According to DFT (r2SCAN), Hf2Ir3Yb (P4/mmm) has a ρ × λ (worst axis) of 36.0 ×10⁻¹⁶ Ω m².
According to r²SCAN+U, Cl6PbU (P-31c) has a U spin moment magnitude (with SOC) of 1.78 Bohr magnetons and a net spin magnetisation including spin-orbit coupling of 1.90 μB per formula unit.
According to PET-OMat-S (machine-learned potential), AlBa4GaTe8 (Pm) has a cell volume per atom of 38.0 Å^3/atom.
According to DFT (r2SCAN), As4Ca2Ir3Pd (P-4m2) has a mean atoms-in-molecules (AIM) basin volume for Ca of 13.4 Å^3, a mean atoms-in-molecules (AIM) basin volume for Ir of 22.2 Å^3, a mean atoms-in-molecules (AIM) basin volume for Pd of 18.9 Å^3 and a mean atoms-in-molecules (AIM) basin volume for As of 17.8 Å^3.
According to rVV10, a sheet of Mn2SSe2 (two layers, turned 180°, Se over Se) has a WF of 5.40 eV.
At the DFT (r2SCAN) level, Y3Mg3PdAu2 (P-62m) shows a C11 of 102 GPa, a C12 of 58.0 GPa, a C13 of 68.8 GPa, a C33 of 93.0 GPa and a C44 of 33.6 GPa.
At the HISS level, O2SrZn (P3_121) shows a K0 of 108 GPa.
According to PET-OMat-S (machine-learned potential), NbMoAs2 (P3m1) has a min. optical phonon freq. at Γ (imag. as negative) of 97.52 1/cm.
According to r²SCAN with HSE06 band edges, a Si_Al center in AlBCaO4 (Ccc2) (growth conditions giving the lowest defect formation energy) has a formation energy in the +1 charge state with the Fermi level at the valence band maximum of -3.79 eV and a formation energy in the -1 charge state with the Fermi level at the valence band maximum of 8.07 eV.
At the PBEsol on HSE06 bands+SOC level, positive charge carriers (holes) in Al7GaN8 (Cm) shows a maximum phonon energy of 112 meV.
At the MACE-MPA-0 (machine-learned potential) level, CrCu2 (Pnma) (remark: not the ground state) shows a cell volume per atom of 12.9 Å^3/atom.
At the DFT (LDA) level, rock-salt NSc shows a cell volume per atom of 10.9 Å^3/atom. In experiments on it, the volume is 11.46 Å³/atom (diffraction).
At the HSE12 level, β-MoGe2 (I4/mmm) shows a near-Fermi-level density of states (DOS, window half-width ≈ 0.2 eV) of 0.052 states/eV per atom.
According to DFT (r2SCAN), RhPt9Cu2 (P4/mmm) has a net magnetic moment μ of 0.00 Bohr magnetons per atom.
According to DFT (r2SCAN), Al2HfIr2Mn2Ti (P-4m2) has a formation energy relative to the convex hull of 26 meV per atom, a cohesive energy of 5.59 eV per atom, a ρ_calc of 10.62 g/cm^3 and a spin-orbit-corrected formation energy per atom of -0.727 eV per atom.
According to DFT (PBEsol), AgGaO2 (I-42d) has a cell volume per atom of 13.4 Å^3/atom. In the lab, AgGaO2 (Pna21) shows a volume of 13.59 Å³/atom (293 K, diffraction).